Simulation summary

| Formula | Space group | Case | Functional | Remark | Result | measured |
|---|---|---|---|---|---|---|
| triclinic CaZnV₂O₆ | P-1 | - | r²SCAN+U shifted to the HSE06 gap | - | index of refraction at 33° to the b-axis for a wavelength of 589 nm 2.11; n(589 nm) at 25° from c 2.14; index of refraction at 16° to the a-axis for a wavelength of 589 nm 2.29 | - |
| BaHI | P4/nmm | - | r²SCAN+rVV10 | - | formation energy from the elements -1.47 eV atom⁻¹ | - |
| hexagonal ordered Ga₀.₅Al₀.₅Se | P-6m2 | - | PET-OMAD-S+D3(BJ) (machine-learned potential) | - | stiffness matrix element C44 14.27 GPa; Poisson's ratio from the Hill-averaged bulk and shear moduli 0.253 | - |
| cubic Ca₃GaN | Pm-3m | - | DFT (r2SCAN) | - | ħω_p 3.64 eV; Fermi velocity vF (rms) 4.37 ×10⁵ m/s; product of resistivity and mean free path 16.8 ×10⁻¹⁶ Ω m² | - |
| Ba2Pd5Pt5 | Pmmm | - | DFT (r2SCAN) | - | density of states at the Fermi level 0.66 per eV per atom | - |
| trigonal ordered Hf₀.₅Zr₁.₅SnN | P3m1 | - | DFT (r2SCAN) | - | hafnium electric field gradient (Vzz) 6.58 ×10²¹ V/m²; ηQ(Hf) 0.00; magnitude of the Hf quadrupole coupling constant 536 MHz; highest Hf NQR frequency 115 MHz | - |
| rhombohedral SnP₃ (tin triphosphide) | R-3m | - | DFT (r2SCAN) | - | mean atoms-in-molecules (AIM) charge on Sn 0.89 e; mean atoms-in-molecules (AIM) charge on P -0.30 e | - |
| BaCd2Ge2 | I4/mmm | - | DFT (r2SCAN) | - | L* value 76; CIELAB red-green coordinate a* -1; yellowness (b*) 0.00; colour coordinate C* (CIELAB) 1 | - |
| tetragonal Ni₆GeTe₂ | I4mm | Se atom occupying a Te lattice site (Se_Te) (8-fold site), 1/8 substitution | PET-MAD-S 1.6 (machine-learned potential) | - | energy of substitution -0.06 eV | - |
| Ni2GeO4 | Fd-3m | transition: Néel | HSE06 fit to orders | - | Curie–Weiss temperature ΘCW from a spin-model fit to HSE06 energies of magnetic orders 13 K | Curie-Weiss temperature -15 K (spinel) |
| orthorhombic VAlB₄ | Immm | - | DFT (r2SCAN) | - | interband imaginary permittivity ε″ at 0.5 eV 42; interband imaginary permittivity ε″ at 0.75 eV 29; interband imaginary permittivity ε″ at 1 eV 25; interband imaginary permittivity ε″ at 1.25 eV 23; interband imaginary permittivity ε″ at 1.5 eV 19; interband imaginary permittivity ε″ at 2 eV 14 | - |
| alpha-zinc diphosphide | P4₃2₁2 | ε_biax = +1% in the (001) plane | DFT (PBEsol) | - | lowest zone-center optical phonon frequency (negative if imaginary) 57.82 cm-1; mean electronic dielectric constant ε∞ 10.30; isotropically averaged refractive index n(λ → ∞) 3.209 | unstrained ZnP2 (P41212): refractive index 3.28 (single crystal, at 632.8 nm, in the basal plane, 293 K) |
| tetragonal Zn₂SiS₄ | I-42m | - | DFT (r2SCAN) | - | position of the strongest infrared absorption band 527 cm-1; IIR of the strongest band 859 km/mol; ΣI_IR 2485 km/mol; maximum polar-mode LO frequency ωLO 557 cm-1 | - |
| hexagonal ordered Ba₀.₅Sr₀.₅Mg₂Ag₃ | P6/mmm | - | optB86b-vdW | - | DOS within ~0.4 eV of EF 0.473 states/eV per atom | - |
| tetragonal Rb₂K₅Au₃O₂ | I4/mmm | - | DFT (r2SCAN) | - | valence-band separation Ev1 − Ev2 0.00 eV | - |
| orthorhombic ErAlGe | Cmcm | - | DFT (r2SCAN) | - | ħω_p 4.28 eV; Fermi velocity vF (rms) 7.32 ×10⁵ m/s; product of resistivity and mean free path 20.7 ×10⁻¹⁶ Ω m²; smallest principal plasma frequency 3.51 eV; Drude plasma energy (maximum over directions) 4.90 eV; best-axis ρλ 15.0 ×10⁻¹⁶ Ω m² | - |
| YCu4Al8Si | I4/mmm | - | DFT (r2SCAN) | - | L* value 75; CIELAB red-green coordinate a* 1; yellowness (b*) -8; colour coordinate C* (CIELAB) 8 | - |
| SrTiO₃/YAl₀.₂₅Lu₀.₇₅O₃ heterostructure grown on NdScO₃(001) | - | - | a dielectric-dependent hybrid+SOC | - | computed Eg(SrTiO₃) 3.332 eV; computed Eg(YAl₀.₂₅Lu₀.₇₅O₃) 6.266 eV | - |
| tetragonal Sr₂EuAsCl₃ | P4/mmm | - | r²SCAN+rVV10 | - | energy separation to the next valence band of the same spin 0.00 eV | - |
| monoclinic zirconium(IV) oxide | - | vacancy-Si pair (V_O–Si_Zr) | PBE0 | some electrons of Si_Zr(-2) may be the host's own | binding energy of the complex ((Si_Zr-V_O)′′ from Si_Zr′′ + V_O×, positive if bound) 0.76 eV | - |
| tetragonal BaPd₂GeSb | P4/nmm | - | DFT (r2SCAN) | - | optical reflectivity R at 450 nm 21 %; optical reflectivity R at 550 nm 59 %; optical reflectivity R at 633 nm 64 %; optical reflectivity R at 650 nm 63 % | - |
| C23H14O | P-1 | - | r²SCAN+rVV10 | - | oxygen electric field gradient (Vzz) -17.9 ×10²¹ V/m²; ηQ(O) 0.24; magnitude of the O quadrupole coupling constant 11.1 MHz; highest O NQR frequency 3.28 MHz | - |
| orthorhombic ordered LaIn₀.₅Al₀.₅ | Imm2 | - | DFT (r2SCAN) | - | shortest In–Al distance 2.79 Å; shortest La–Al distance 3.34 Å; shortest La–In distance 3.35 Å | - |
| trigonal NiCu₂Al₃ | P-3m1 | - | revTPSS | - | crystal density 5.95 g/cm^3; electronic DOS g(EF) 0.19 per eV per atom | - |